First-principles data

BeZnS2 [P3m1, no. 156], +3% axial strain in the [0001] direction | WC | average volume per atom 17 Å3/atom
CdIn2SiP4 [I-42m, no. 121] | DFT-r2SCAN | average volume per atom 23 Å3/atom
half-Heusler ScNiSb, at p = 5 GPa | DFT-PBEsol | average volume per atom 18 Å3/atom
Rb2DyCuSe3 [R-3m, no. 166] | DFT-PBEsol | average volume per atom 28 Å3/atom
Heusler TiFe2Sn | DFT-PBEsol | average volume per atom 13 Å3/atom [experimental value: volume = 14.01 Å³/atom (diffraction)]
TlSnSbSe3 [C2/m, no. 12] | r²SCAN+rVV10 | average volume per atom 27 Å3/atom
IrPSe [Pca2_1, no. 29] | HSE06+D3 | average volume per atom 16 Å3/atom
wurtzite ZnO [P6_3mc, no. 186], (0001) biaxial strain, ε = +2.4% | SevenNet-l3i5 (machine-learned potential) | average volume per atom 13 Å3/atom [experimental value: unstrained ZnO (P63mc): volume = 11.90 Å³/atom (293 K, diffraction)]
LiNi2Sn [Fm-3m, no. 225] | MACE-MPA-0 (machine-learned potential) | average volume per atom 13 Å3/atom [experimental value: volume = 13.25 Å³/atom (diffraction)]
RbAu [Fm-3m, no. 225] | DFT-PBE | average volume per atom 45 Å3/atom [experimental value: RbAu (Pm-3m): volume = 34.64 Å³/atom (diffraction)]
ZrPtSiGe [Pmm2, no. 25] | DFT (LDA) | average volume per atom 16 Å3/atom
TiF2 [P4_2/mnm, no. 136] | r²SCAN+U | average volume per atom 13 Å3/atom [experimental value: TiF2 (Fm-3m): volume = 11.42 Å³/atom (diffraction)]
Li2BeOF2 [Cmc2_1, no. 36] | PBE0 | average volume per atom 9 Å3/atom
TiNb3Re4C2 [P4mm, no. 99], nonmagnetic calculation | DFT-r2SCAN | average volume per atom 14 Å3/atom
In2GaAs3 [Cm, no. 8] | DFT-PBEsol | average volume per atom 26 Å3/atom
ordered Mg0.5Cd0.5S [P-4m2, no. 115] | PBEsol+D3 | average volume per atom 23 Å3/atom